Computed values

Ba3SrBi6Se13 (space group P2_1/m) by r2SCAN+rVV10 → energy above the hull (EAH) 0.0 meV per atom, cohesive energy (E_coh) 3.73 eV atom⁻¹, crystal density 6.64 g/cm3, formation energy E_f calculated with spin–orbit coupling (SOC) -1.095 eV atom⁻¹
bismuth diselenide (space group C2/m) by HSE06+D3 → ΔEf -0.35 eV atom⁻¹
V12GaSi3 (space group Pmmm) by r2SCAN → Fermi-level DOS projected onto V 3d orbitals (per eV per V atom) 1.28, Fermi-level DOS projected onto Ga 4s orbitals (per eV per Ga atom) 0.018, Fermi-level DOS projected onto Ga 4p orbitals (per eV per Ga atom) 0.33, Fermi-level DOS projected onto Si 3p orbitals (per eV per Si atom) 0.19
La2Ni2Ga (space group Cmmm) by r2SCAN → ΔEf -0.43 eV atom⁻¹
YNiCuAl (space group R3m) by r2SCAN → unscreened plasma frequency 5.47 eV, square root of the mean-square Fermi velocity 5.85 ×10⁵ m/s, figure of merit ρ0λ 10.5 ×10⁻¹⁶ Ω m², lowest plasma frequency ωp 4.21 eV, largest principal plasma frequency 6.00 eV, electrical resistivity times electron mean free path (ρ·λ) for transport along the best axis 9.04 ×10⁻¹⁶ Ω m²
HfScZnGa (space group I-4m2), on the lattice of HfTiZnGa by HSE06 → theoretical VBM–CBM gap 0.00 eV
SrCu3Sn4O12 (space group Im-3), XPS Cu 2p signal, reference: copper, in space group 225 by r2SCAN (remark: Divalent Cu's line probably comes out about 1.5 eV too low, so even the shift's sign may be wrong) → core-level binding energy shift due to initial-state effects -0.74 eV
Y2Fe2Al (space group P4/mbm) by r2SCAN → average Y Bader charge 1.44 e, average Fe Bader charge -1.18 e, average Al Bader charge -0.52 e
Bi6TeO12 (space group R-3) by r2SCAN → electron polaron coupling constant α 2.70, electron-polaron binding energy Eb 147 meV, polaronic electron mass 2.3 mₑ, Fröhlich polaron coupling constant for holes 3.32, binding energy of the hole polaron 183 meV, averaged LO-phonon energy ELO 53 meV
SnCl2·2H2O (space group P2_1/c) by r2SCAN+rVV10 → Sn root mean square displacement (1D RMSD) at 0 K 0.049 Å, O root mean square displacement (1D RMSD) at 0 K 0.074 Å, H root mean square displacement (1D RMSD) at 0 K 0.142 Å, Cl root mean square displacement (1D RMSD) at 0 K 0.066 Å
O as an interstitial at the interface of ScSi(010) on Si(001), 0.42×10¹⁴ per cm² by r2SCAN (remark: the Fermi level reaches a band edge; an idealized interface; this method failed its lab check) → ΔΦBn (doped − undoped) 0.00 eV
Ag3NbTe2S2 (space group Cmm2) by HSE06 → theoretical min. direct gap 2.20 eV, theoretical electronic band gap Eg with SOC included 1.66 eV, theoretical smallest direct gap including spin–orbit coupling (SOC) 2.11 eV
UFe3B2 (space group P6/mmm) by r2SCAN → elastic constant C11 329 GPa, elastic constant C12 180 GPa, elastic constant C13 117 GPa, elastic constant C33 283 GPa, elastic constant C44 113 GPa
Cs2BeSe2 (space group Cmmm) by r2SCAN+rVV10 → root-mean-square displacement of selenium atoms along a at 298 K 0.184 Å, rms displacement of Se along the b axis at 298 K 0.204 Å, u_rms of Se along c at 298 K 0.194 Å
Sc10Si3As3 (space group P-62m) by r2SCAN → principal EFG component Vzz at the Si site 2.80 ×10²¹ V/m², Si quadrupolar asymmetry parameter ηQ 0.14, principal EFG component Vzz at the As site 6.61 ×10²¹ V/m², As quadrupolar asymmetry parameter ηQ 0.17, magnitude of CQ(As) 49.7 MHz, maximum arsenic nuclear quadrupole resonance (NQR) frequency 25.0 MHz
Ba2Cu3RhF12 (space group R-3m) by r2SCAN+U → total magnetic moment per atom 0.11 Bohr magnetons per atom
CaRh3Ge2 (space group Imma) by r2SCAN → crystal density 8.08 g/cm3, energy relative to the most stable decomposition products -1 meV per atom, cohesive energy (E_coh) 5.13 eV atom⁻¹, Fermi-level density of states 0.36 per eV per atom
SmRhIn2 (space group Cmcm) by r2SCAN → average Bader volume per Sm atom 19.9 Å3, average Bader volume per Rh atom 22.9 Å3, average Bader volume per In atom 22.8 Å3
cristobalite-type boron arsenate (space group I-4), +2.4% biaxial strain in the (110) plane, other dimensions held by rSCAN → theoretical VBM–CBM gap 5.22 eV
TiP2O6F2 (space group P-3), at 1 GPa by HSE06+BSE → EB of the lowest-lying direct exciton 1.356 eV, optical gap (lowest bright exciton) 3.618 eV, RI at 589 nm (incl. excitons) 1.929
RhPd (space group R-3m) by r2SCAN → wavelength at the reflectance minimum 440 nm, reflectivity at the dip wavelength 73 %
ordered Mg0.25Hg0.5Zn0.25Te (space group P-4m2) by HISS → theoretical VBM–CBM gap 1.50 eV
Ga3SiCN3 (space group Pm) by r2SCAN + spin-orbit coupling → spin-orbit-induced spin splitting in the valence band 0.00 meV, spin splitting of the conduction band 0.00 meV
EuGe (space group Cmcm) by r2SCAN → total magnetic moment per atom 3.58 Bohr magnetons per atom
La6SnS4 (space group Cmcm) by r2SCAN+rVV10 → number of interstitial electrons per formula unit 0.02
ordered Ge0.5SiSn0.5PbC2 (space group P1), +0.5% uniaxial strain along [001] by PET-MAD-S 1.6 (machine-learned potential) (remark: without LO-TO splitting) → highest Γ-point phonon frequency 727 1/cm
NdFe4Sb12 skutterudite(111) surface, terminated by NdSb3 (out of NdSb6) over 3 Sb, 3 Fe (out of 4 Fe) and 3 Sb and, on the other side, terminated by Fe (out of 4 Fe) over 3 Sb (out of NdSb6) and 3 Sb by r2SCAN → average surface formation energy 0.87 J m⁻², isotropic part of the mean tensile surface stress 0.1 N/m
ScInSe3 (space group Cmc2_1) by r2SCAN + spin-orbit coupling (remark: The undoped crystal's own electrons and holes change the coefficient by 10 μV/K or more up to 10¹⁹ per cm³ at 900 K, and the second set's often at heavier doping and lower temperature too. Those values hang on the gap, and on giving electrons and holes the same relaxation time. r2SCAN usually makes a gap too narrow. HSE06 gives these bands a gap of 1.29 eV) → intrinsic a-axis thermopower at 600 K -461 μV/K, intrinsic a-axis thermopower at 900 K -306 μV/K, intrinsic b-axis thermopower at 600 K 860 μV/K, intrinsic b-axis thermopower at 900 K 620 μV/K, Seebeck tensor component Scc at 600 K without doping -659 μV/K, Seebeck tensor component Scc at 900 K without doping -469 μV/K
gallium antimonide, +3% biaxial strain in the (110) plane, other dimensions held by PET-OMat-S+D3(BJ) (machine-learned potential) → E(ε) − E(0) 18.73 meV per atom, ⟨σ∥⟩ (tension positive) 3.217 GPa
WMo2Te6 (space group P3m1), p-type transport by r2SCAN + spin-orbit coupling (remark: The undoped crystal's own electrons and holes change the coefficient by 10 μV/K or more up to 10¹⁸ per cm³ at 600 K and up to 10¹⁹ at 900 K, and the second set's often at heavier doping and lower temperature too. Those values hang on the gap, and on giving electrons and holes the same relaxation time. r2SCAN usually makes a gap too narrow. HSE06 gives these bands a gap of 0.87 eV) → thermopower at 600 K for a doping level of 1e+18 cm⁻³ 457 μV/K, thermopower at 600 K for a doping level of 1e+19 cm⁻³ 281 μV/K, thermopower at 600 K for a doping level of 1e+20 cm⁻³ 114 μV/K, thermopower at 600 K for a doping level of 1e+21 cm⁻³ 93 μV/K
Ca3RhZn3 (space group P-1), Ca-site La (La_Ca) (8-fold site), 1 in 12 by HISS → density of states within about 0.4 eV of the Fermi energy 0.471 states/eV per atom
CoIrGe (space group Pnma) by r2SCAN → 3d orbital population per Co atom (occupied states) 7.8, band center ε_3d − EF of occupied Co states -2.13 eV, 5d orbital population per Ir atom (occupied states) 8.1, band center ε_5d − EF of occupied Ir states -3.34 eV, 4s orbital population per Ge atom (occupied states) 1.4, band center ε_4s − EF of occupied Ge states -10.23 eV